Computed values

Calculations on zinc-blende InP (F-43m) (+1.5% biaxial strain in the (111) plane) with DFT-PBEsol yield an isotropic aggregate VP of 4.703 km s⁻¹, a transverse sound velocity vt of the polycrystalline aggregate of 2.622 km s⁻¹ and an elastic-constant Debye temperature TD of 293.9 K. In experiments on unstrained InP (F-43m), the longitudinal speed of sound is 4.99 km/s and the transverse speed of sound is 3.08 km/s. In experiments on unstrained InP (zincblende, F-43m), the Debye temperature is 321 K (0 K).

With PET-OMAD-S (machine-learned potential), we obtain for RbCl (Pm-3m, #221) an isotropic aggregate VP of 3.193 km s⁻¹, a transverse sound velocity vt of the polycrystalline aggregate of 1.821 km s⁻¹ and an elastic-constant Debye temperature TD of 195.4 K. In experiments on RbCl (Fm-3m), the longitudinal speed of sound is 3.08 km/s (298 K). In experiments on RbCl (NaCl structure, Fm-3m), the Debye temperature is 168.8 K (0 K, from elastic constants, low-temperature limit). In experiments on RbCl (rock salt, Fm-3m), the transverse speed of sound is 1.65 km/s (300 K, Hill average of single-crystal elastic constants, resonance).

With MEAM (force field), we obtain for face-centered cubic Pt an isotropic aggregate VP of 4.185 km s⁻¹, a transverse sound velocity vt of the polycrystalline aggregate of 1.753 km s⁻¹ and an elastic-constant Debye temperature TD of 239.2 K. In experiments on Pt (Fm-3m), the longitudinal speed of sound is 3.96 km/s (298 K), the transverse speed of sound is 1690 m/s, or 1.69 km/s (fcc) and the Debye temperature is 220 K (calorimetric, from heat capacity at moderate temperatures).

Calculations on InGaAlP3 (Imm2, #44) with DFT-PBEsol yield an isotropic aggregate VP of 5.918 km s⁻¹, a transverse sound velocity vt of the polycrystalline aggregate of 3.302 km s⁻¹ and an elastic-constant Debye temperature TD of 391.4 K.

With DFT (LDA), we obtain for SrCaFe4As4 (Cmmm, #65) an isotropic aggregate VP of 5.099 km s⁻¹, a transverse sound velocity vt of the polycrystalline aggregate of 2.972 km s⁻¹ and an elastic-constant Debye temperature TD of 389.3 K.

Calculations on Ti2FeRe (P4/mmm, #123) with DFT-PBEsol yield an isotropic aggregate VP of 5.919 km s⁻¹, a transverse sound velocity vt of the polycrystalline aggregate of 3.140 km s⁻¹ and an elastic-constant Debye temperature TD of 437.0 K.

With DFT-PBEsol, we obtain for HgTe (F-43m, #216) an isotropic aggregate VP of 2.786 km s⁻¹, a transverse sound velocity vt of the polycrystalline aggregate of 1.336 km s⁻¹ and an elastic-constant Debye temperature TD of 137.0 K. When it is measured, the longitudinal speed of sound is 2.76 km/s (298 K) and the Debye temperature is 142 K (sphalerite, 0 K).

Calculations on RuCuAl (F-43m, #216) with DFT-PBEsol yield an isotropic aggregate VP of 4.994 km s⁻¹, a transverse sound velocity vt of the polycrystalline aggregate of 1.431 km s⁻¹ and an elastic-constant Debye temperature TD of 198.3 K.

With PET-OMAD-S (machine-learned potential), we obtain for Lu3InP (Pm-3m, #221) an isotropic aggregate VP of 3.735 km s⁻¹, a transverse sound velocity vt of the polycrystalline aggregate of 2.078 km s⁻¹ and an elastic-constant Debye temperature TD of 232.9 K.

Calculations on half-Heusler TaRuSb with DFT-PBEsol yield an isotropic aggregate VP of 5.034 km s⁻¹, a transverse sound velocity vt of the polycrystalline aggregate of 2.549 km s⁻¹ and an elastic-constant Debye temperature TD of 318.0 K.

Calculations on zincblende ZnTe with DFT-PBEsol yield an isotropic aggregate VP of 3.818 km s⁻¹, a transverse sound velocity vt of the polycrystalline aggregate of 2.053 km s⁻¹ and an elastic-constant Debye temperature TD of 224.8 K. Measurements on ZnTe (F-43m) find a longitudinal speed of sound of 3.8 km/s (298 K) and a Debye temperature of 223 K.

With SevenNet-l3i5 (machine-learned potential), we obtain for rocksalt PbTe an isotropic aggregate VP of 2.938 km s⁻¹, a transverse sound velocity vt of the polycrystalline aggregate of 1.651 km s⁻¹ and an elastic-constant Debye temperature TD of 166.5 K. Experiment gives it a longitudinal speed of sound of 2900 m/s (NaCl type), a transverse speed of sound of 1610 m/s, or 1.61 km/s (rock-salt, ultrasonic) and a Debye temperature of 136 K (from elastic constants, ultrasonic wave velocity).

With DFT-PBEsol, we obtain for α-CsCl (Pm-3m) an isotropic aggregate VP of 2.814 km s⁻¹, a transverse sound velocity vt of the polycrystalline aggregate of 1.613 km s⁻¹ and an elastic-constant Debye temperature TD of 165.5 K. As measured, it has a longitudinal speed of sound of 2.82 km/s (CsCl type, 286 K, Hill average from single-crystal constants, ultrasonic pulse), a transverse speed of sound of 1.585 km/s (CsCl structure, polycrystal, derived from elastic constants and density, VRH average) and a Debye temperature of 174 K (CsCl structure, calorimetric, near 0 K, low-temperature specific heat).

With DFT-PBEsol, we obtain for YGaN2 (P3m1, #156) (-2% biaxial strain parallel to (0001)) an isotropic aggregate VP of 5.834 km s⁻¹, a transverse sound velocity vt of the polycrystalline aggregate of 2.484 km s⁻¹ and an elastic-constant Debye temperature TD of 344.0 K.

With DFT-PBEsol, we obtain for L12 Pd3Sn an isotropic aggregate VP of 4.827 km s⁻¹, a transverse sound velocity vt of the polycrystalline aggregate of 2.418 km s⁻¹ and an elastic-constant Debye temperature TD of 322.5 K.

Calculations on L12 TiRh3 with PET-OMAD-S (machine-learned potential) yield an isotropic aggregate VP of 6.141 km s⁻¹, a transverse sound velocity vt of the polycrystalline aggregate of 3.479 km s⁻¹ and an elastic-constant Debye temperature TD of 481.5 K. Measurements on it find a Debye temperature of 526 K (calorimetric).